First-principles data

Pt5Ta4 in No. 139 by HSE06 hybrid DFT (remark: doubtful: it includes the strain energy of another functional's geometry) → formation energy -0.61 eV per atom
AgAuLa2 in No. 38 by BEEF-vdW → formation energy -0.53 eV per atom
barium hexafluorostannate in No. 148 by r2SCAN meta-GGA → formation energy -3.37 eV per atom
BaS3Si in No. 12 by HSE06 hybrid DFT → formation energy -1.47 eV per atom
Ag2PbSe3 in No. 36 by DFT (PBEsol) → formation energy -0.07 eV per atom
NiPt4Rh5 in No. 123 by r2SCAN meta-GGA → formation energy -0.01 eV per atom
CrO6SnSr2 in No. 12 by r²SCAN+U → formation energy -2.57 eV per atom
AsFe2Mn2Se2 in No. 129 by r2SCAN meta-GGA → formation energy -0.51 eV per atom
Al2Ba3Zn9 in No. 71 by r2SCAN meta-GGA → formation energy -0.18 eV per atom
CCaCo in No. 129 by MS-B86bl (remark: doubtful: it includes the strain energy of another functional's geometry) → formation energy -0.05 eV per atom
GaMo2W in No. 131 by AM05 (remark: doubtful: it includes the strain energy of another functional's geometry) → formation energy -0.13 eV per atom
boron carbide in No. 8 by r2SCAN meta-GGA → formation energy -0.13 eV per atom [experiment: B4C (R-3m): formation enthalpy = -71.1 kJ/mol (298.15 K)]
gadolinium monosilicide in No. 62 by HSE06+D3 → formation energy -0.96 eV per atom
CsCl-type PtSc by DFT (PBEsol) → formation energy -1.21 eV per atom [experiment: formation enthalpy = -209.6 kJ/mol]
Au2Rb2SeTe in No. 38 by SG4 (remark: doubtful: it includes the strain energy of another functional's geometry) → formation energy -0.57 eV per atom
GaK3O8P2 in No. 12 by r2SCAN meta-GGA → formation energy -2.40 eV per atom
AgCl6Cs2Ir in No. 164 by PET-OMat-S (machine-learned potential) → formation energy -1.30 eV per atom
C2Hf2Nb2SSe in No. 187, periodic 1/1 multilayer by HSE06 hybrid DFT (remark: doubtful: it includes the strain energy of another functional's geometry) → formation energy -1.16 eV per atom
TaNbGaC in No. 194, random solid solution by r2SCAN meta-GGA → formation energy -0.59 eV per atom
TiWMoSi6 in Fmm2 by HSE06 hybrid DFT → formation energy -0.44 eV per atom
Co2P2Y in No. 139 by DFT-LDA → formation energy -1.20 eV per atom
I2Sb2SnZn2 in No. 115 by r²SCAN+rVV10 → formation energy -0.31 eV per atom
Au2ZnGeTe4 in I-4 by vdW-DF-cx → formation energy 0.10 eV per atom
C2H6N2O in P212121 by r²SCAN+rVV10 → formation energy -0.43 eV per atom
europium diselenide in No. 140 by RPBE → formation energy -1.26 eV per atom
C5H8AgBrN2 in No. 12 by r²SCAN+rVV10 → formation energy -0.09 eV per atom
C15H12S8 in No. 14 by r²SCAN+rVV10 → formation energy 0.07 eV per atom
Ag2Cl6InNa in No. 146 by DFT (PBEsol) → formation energy -1.01 eV per atom
CuOSbY in No. 129 by r2SCAN meta-GGA → formation energy -1.83 eV per atom
milotaite (PdSbSe) by DFT (PBEsol) → formation energy -0.45 eV per atom
Al4InN12Sc6Y in No. 8 by r2SCAN meta-GGA → formation energy -1.57 eV per atom
CuGaLaO5Sr in No. 9 by r2SCAN meta-GGA → formation energy -2.51 eV per atom